Calculated properties

[r²SCAN + spin-orbit coupling] AgCuZnSiTe4 in I-4 (remark: The undoped crystal's own electrons and holes change the coefficient by 10 μV/K or more up to 10¹⁹ per cm³ at 600 K and up to 10¹⁹ at 900 K, and the second set's often at heavier doping and lower temperature too. Those values, of which some even have their sign reversed, hang on the gap, and on giving electrons and holes the same relaxation time. r2SCAN usually makes a gap too narrow. HSE06 gives these bands a gap of 0.79 eV): intrinsic a-axis conductivity per unit relaxation time (σa/τ) at T = 300 K = 0.0020 ×10¹⁸ per Ω m s, intrinsic a-axis conductivity per unit relaxation time (σa/τ) at T = 600 K = 0.15 ×10¹⁸ per Ω m s, intrinsic a-axis conductivity per unit relaxation time (σa/τ) at T = 900 K = 0.89 ×10¹⁸ per Ω m s, σcc/τ at zero doping and T = 300 K = 0.0015 ×10¹⁸ per Ω m s, σcc/τ at zero doping and T = 600 K = 0.12 ×10¹⁸ per Ω m s, σcc/τ at zero doping and T = 900 K = 0.67 ×10¹⁸ per Ω m s
[HSE06] Mn2Ti3O8 in C2/m: ion-clamped dielectric constant = 4.71, real part of the refractive index = 2.17, refractive index anisotropy (Δn) = 0.230, R (below Eg) = 0.136, αe = 19.5 Å³ per formula unit
[r²SCAN+rVV10] WPtSe₄ in C2/m: mass density = 8.826 g/cm3, nearest-neighbor distance averaged over all atoms = 2.532 Å, cell length a = 12.95 Å, b-axis length = 3.538 Å, c = 6.500 Å, conventional-cell β = 118.6 degrees
[r2SCAN] CoSn in Cmcm: atomic volume = 16.7 Å³ per atom
[r²SCAN+U] Y₂MnF₈ in C2/m: conduction-band effective mass = 1.20 m₀
[r2SCAN] Mg2C3 in C2/m, +3.6% uniaxial strain along [001], other dimensions held: strain energy = 7.289 meV atom⁻¹, axial stress under uniaxial loading (tensile positive) = 5.850 GPa
[r2SCAN] Ca₃PtAl₃ in C2/m: plasma energy = 3.54 eV, root-mean-square Fermi velocity = 4.62 ×10⁵ m/s, ρ·λ = 19.9 ×10⁻¹⁶ Ω m², minimum plasma energy ħω_p = 2.19 eV, largest principal value of ωp = 5.16 eV, ρλ along the most favorable axis = 10.4 ×10⁻¹⁶ Ω m²
[r²SCAN + spin-orbit coupling] C₁₇H₁₇ClIN₃O in Cc: r²SCAN bandgap including SOC = 2.51 eV
[PET-OMAD-S (machine-learned potential)] Sn₆Se₃S₂ in C2/m: B0 = 43 GPa
[r2SCAN] La₅Si₂Bi in I4/mcm: La-5d N(EF) per eV per La atom = 0.82, La-4f N(EF) per eV per La atom = 0.073, Si-3p N(EF) per eV per Si atom = 0.15, Bi-6s N(EF) per eV per Bi atom = 0.020, Bi-6p N(EF) per eV per Bi atom = 0.12
[r²SCAN+rVV10] C₄H₁₁AuBIN₂ in P1̄: ΔE_hull = 248 meV atom⁻¹, E_coh per atom = 4.04 eV per atom, mass density = 3.08 g/cm3, formation energy with SOC = -0.153 eV per atom
[HSE06] KNiGa₂(PO₄)₃·2H₂O in C2/c, (201̄) surface plane, terminated by O over O, O and O, from the bulk band edges: surface electron affinity (EA) = 2.72 eV
[HSE06 + spin-orbit coupling] NaGaCl4 in P212121, holes (remark: The holes are so heavy that they may hop rather than move in bands, which the calculation assumes): Seebeck coefficient at 300 K and a carrier concentration of 1e+18 cm⁻³ = 712 μV/K, Seebeck coefficient at 300 K and a carrier concentration of 1e+19 cm⁻³ = 513 μV/K, Seebeck coefficient at 300 K and a carrier concentration of 1e+20 cm⁻³ = 318 μV/K, Seebeck coefficient at 300 K and a carrier concentration of 1e+21 cm⁻³ = 138 μV/K
[r2SCAN] Zn₂ScSbO₆ in R3: Psp = 51.8 μC/cm2, switching energy barrier ΔE (upper limit) = 13.3 meV atom⁻¹, upper bound on the polar well depth = 13.3 meV atom⁻¹, ideal polarisation reversal field (upper limit) = 5.8 MV/cm, nonpolar reference energy per atom above the polar state = 13.3 meV atom⁻¹
[r2SCAN] IrAuSn₂ in P3̄m1: plasma energy = 6.58 eV, root-mean-square Fermi velocity = 9.54 ×10⁵ m/s, ρ·λ = 11.0 ×10⁻¹⁶ Ω m², minimum plasma energy ħω_p = 4.42 eV, largest principal value of ωp = 7.43 eV, ρλ along the most favorable axis = 8.75 ×10⁻¹⁶ Ω m²
[r²SCAN+rVV10] C5H12ClNO in P21/c: conduction-band effective mass = 1.70 m₀
[r2SCAN] Ti2RuRh9 in P4/mmm: wavelength of the dip in reflectivity = 540 nm, reflectance at the dip = 70 %
[r²SCAN+rVV10, against HSE06's band edges] Sb₃AsS₆ in Pmc2₁, Hᵢ center: deepest defect level measured from the nearest band edge = 0.37 eV, position of the defect's donor level below E_CBM = 0.37 eV, defect acceptor level above the valence band edge = 1.07 eV, H⁺ interstitial formation energy at the valence band edge = -0.37 eV
[r²SCAN+SOC] In6Ga2As5Sb3 in Pm, Ge substituting for Sb (next to 1 Ga and 3 In), 1 in 6 (remark: doubtful: it includes the strain energy of another functional's geometry): ΔE_sub = 0.72 eV
[r²SCAN shifted to the HSE06 gap] Ca₂Zr₃O₈ in C2/m: E_onset (direct absorption, α = 1/μm) = 5.81 eV, calculated blueshift of the absorption onset from the bandgap = 0.42 eV, E_onset (direct absorption, α = 10/μm) = 5.99 eV, α_dir(589 nm) = 0.00 per μm, ideal solar conversion efficiency of a 0.5 micron thick PV cell without phonon-assisted absorption = 0.0 %
[r²SCAN + spin-orbit coupling] ordered CaTe₀.₈S₀.₂ in Immm, conduction electrons: peak relaxation-time-normalized power factor at 300 K = 9.2 ×10¹⁰ W/(m K² s), peak relaxation-time-normalized power factor at 600 K = 25 ×10¹⁰ W/(m K² s), peak relaxation-time-normalized power factor at 900 K = 46 ×10¹⁰ W/(m K² s)
[r2SCAN] Bi₃InO₆ in R3̄: electron eff. mass (ab plane) = 0.95 m₀, electron effective mass along [001] = 2.4 m₀
[r²SCAN+D3(BJ)] orthorhombic copper monotelluride, +4.5% (001) biaxial strain: cell length a = 3.349 Å, b-axis length = 4.153 Å, c = 6.663 Å, mass density = 6.850 g/cm3, nearest-neighbor distance averaged over all atoms = 2.610 Å, shortest Te–neighbor distance in the first coordination shell = 2.610 Å; vs experimental value: CuTe (Pmmn): a = 3.149, b = 4.086, c = 6.946 Å (on the paper's own axes); unstrained CuTe (vulcanite, Pmmn): density = 7.1 g/cm³ (calculated from X-ray cell)
[r2SCAN] CeRh2Si in Cmcm: μ_Ce = 0.77 μB